Within rev-vdW-DF2, PtSe2 [P21/c] is found to have a V/N of 22 Å³/atom. Measurements on PtSe2 (P-3m1) find a volume of 20.18 Å³/atom (diffraction). Within r2SCAN, MgMnRu2 [P4/mmm] is found to have a V/N of 14 Å³/atom. In5P4As [Imm2] was studied in GFN1-xTB (tight binding), where its V/N equals 27 Å³/atom. InTi2I6 [C2] was studied in r2SCAN+U+rVV10, where its V/N equals 38 Å³/atom.